| Crystal | Space group | System | Method | Remark | Result | experimental value |
|---|---|---|---|---|---|---|
| CsICl4 | I4/mcm | - | rev-vdW-DF2 | - | formation energy -1.01 eV per atom | - |
| Li1 O6 Os1 U1 | R3 | - | r²SCAN+U | - | net magnetic moment 0.00 μB per atom | - |
| Gd1 Ru4 Sn6 | I-42m | - | r²SCAN | - | density 9.13 g/cm³; cohesive energy 4.76 eV/atom; states at Fermi level 0.59 per eV per atom | - |
| CsCl-type SrTe | - | - | r²SCAN+rVV10 | - | volume 33.3 Å³ per atom | - |
| B1 Be1 H1 O3 | P21 | - | GGA-PBE | - | formation energy -2.19 eV per atom | - |
| ScZr3Ni2 | Cmmm | - | r²SCAN | - | volume 18.4 Å³ per atom | - |
| Pd3BrCl5 | Cm | - | r²SCAN+rVV10 | - | density 4.50 g/cm³; energy above competing phases 41 meV/atom; cohesive energy 2.99 eV/atom | - |
| K1 P2 Pd2 Y1 | P63/mmc | - | a learned potential, harmonic, on a structure that the potential relaxed and DFT didn't | - | lowest optical phonon at Γ (negative if imaginary) by a learned potential 29 cm⁻¹; highest phonon at Γ without the LO shift by a learned potential 328 cm⁻¹; lowest phonon among the waves that double the cell (negative if imaginary) by a learned potential 19 cm⁻¹; most imaginary phonon (negative, or 0 if there is none) by a learned potential 0 cm⁻¹; top of the phonon spectrum by a learned potential 343 cm⁻¹; mean phonon frequency by a learned potential 165 cm⁻¹ | - |
| 1T-TiS2 | - | - | optB86b-vdW | - | theoretical band gap 0.00 eV | band gap = 0.3 eV (give or take 0.1, an indirect gap, at an unstated temperature, by angle-resolved photoemission, on a nearly stoichiometric sample) |
| zinc-blende InP | F-43m | 1.5 GPa | PW91 | - | theoretical band gap 0.72 eV | InP (sphalerite, F-43m) at ambient pressure: band gap = 1.35 eV (at Γ) |
| zircon-type YAsO4 | I41/amd | - | GGA-PBEsol | - | bulk modulus 135 GPa | bulk modulus = 142 GPa (zircon, powder, 300 K, high-pressure XRD) |
| Ag1 Cl1 Ni1 Sb1 | R3m | - | SevenNet-0 (machine-learned potential) | doubtful: it relaxed to a cell whose proportions differ from the given one's by over 8%; without LO-TO splitting | highest zone-center phonon frequency 232 cm⁻¹ | - |
| zinc-blende ZnSe | F-43m | -2.4% uniaxial strain along [001] | GGA-PBEsol | doubtful | lattice thermal conductivity along the c axis at 300 K 19.98 W/(m K) | unstrained ZnSe (cubic, F-43m): thermal conductivity = 18 W/(m K) (single crystal) |
| Ca1 Hg1 Sn1 | P-62m | - | PET-OMAD, quasi-harmonic to first order, on a structure that the potential relaxed and DFT didn't | - | mean linear thermal expansion at 300 K by a learned potential 27.7 10⁻⁶/K; thermal expansion along a at 300 K by a learned potential 17.9 10⁻⁶/K; thermal expansion along b at 300 K by a learned potential 17.9 10⁻⁶/K; thermal expansion along c at 300 K by a learned potential 47.1 10⁻⁶/K | - |
| MgBrCl | P21/c | - | an optimally tuned hybrid (PBE-based) | - | tuned share of exact exchange at short range 48.3 %; spread of the Wannier function that it's tuned on 1.72 Å² | - |
| Co1 O3 Ti1 | R-3 | - | r²SCAN+rVV10 | - | density 5.09 g/cm³; energy above competing phases 6 meV/atom; cohesive energy 6.21 eV/atom | density = 5 g/cm³ (rhombohedral, 298 K) |
| Al2 Au2 Dy1 | P4/nmm | - | r²SCAN | - | coherence length without defects 1403 nm; London penetration depth without defects in r2SCAN 42 nm; product of λ and the phonons' mean square energy in r2SCAN 133 meV²; logarithmic mean energy of the phonons that couple in r2SCAN 10.4 meV | - |
| Pb2 Ru1 Zr6 | P-62m | - | anisotropic Eliashberg theory in r²SCAN | - | superconducting temperature by anisotropic Eliashberg theory in r2SCAN 7.2 K | - |
| ZnTe, doped with 10^15.87 cm⁻³ Na and 10^16 cm⁻³ Cl, grown at 475 °C with anion share 0.45 | - | - | r²SCAN | an upper limit | log10 of the solubility per cm³ 10.00 | - |
| Cs4KCo2F12 | P4/mmm | - | r²SCAN+U | - | formation energy -2.65 eV per atom | - |
| Co1 Gd6 Si3 | Immm | - | r²SCAN | - | density 7.46 g/cm³; energy above competing phases 58 meV/atom; cohesive energy 4.83 eV/atom; states at Fermi level 0.46 per eV per atom | - |
| half-Heusler ScNiSb | F-43m | (111) in-plane biaxial strain of -0.5% | GGA-PBEsol | - | lowest optical phonon at the zone centre (negative if imaginary) 204.8 cm⁻¹; mean lattice thermal conductivity at 300 K 15.76 W/(m K); lattice thermal conductivity across the c axis at 300 K 15.86 W/(m K); lattice thermal conductivity along the c axis at 300 K 15.56 W/(m K); mean lattice thermal conductivity at 300 K with a single isotope of each element 16.27 W/(m K) | unstrained ScNiSb (F-43m): thermal conductivity = 8.1 W/(m K) (295 K, measured total) |
| Cd1 Ge1 P2 S6 | P3 | - | r²SCAN+D4 | - | volume 22.1 Å³ per atom | - |
| Tl3TaO4 | I-43m | - | r²SCAN+rVV10 | - | theoretical smallest direct gap 3.115 eV | - |
| As1 Cs2 Ge1 Sb1 | Ima2 | - | r²SCAN+rVV10 | - | theoretical band gap 0.86 eV | - |
| Lu1 Ni1 Sb1 | F-43m | lattice fixed to that of TiNiSb | AM05 | - | largest spin moment on one atom 0.000 μB | - |
| ThNi5H6 | P3m1 | - | r²SCAN | - | largest atomic moment 0.56 μB; magnetisation 0.00 T; size of the spin polarisation at Fermi level 0.0 %; lead of parallel spins over the best other order -11 meV per magnetic atom | - |
| Ca2 Co1 H4 | I4/mmm | - | r²SCAN | - | density 2.70 g/cm³; cohesive energy 3.06 eV/atom; states at Fermi level 0.122 per eV per atom | - |
| N1 Zr2 | P42/mnm | - | r²SCAN | - | phonon-limited resistivity at 300 K along the best direction 15.67 μΩ cm | - |
| Mo1 Nb1 S4 | C2/m | sheet, 1L | DFT-LDA | - | cleavage energy 0.35 J/m² | - |
| ZnFeGaO4 | Imma | - | r²SCAN+U | - | density 5.73 g/cm³; energy above competing phases 6 meV/atom | - |
| Pb1 Sr1 Te2 | R-3m | - | rev-vdW-DF2 | - | volume 36.0 Å³ per atom | - |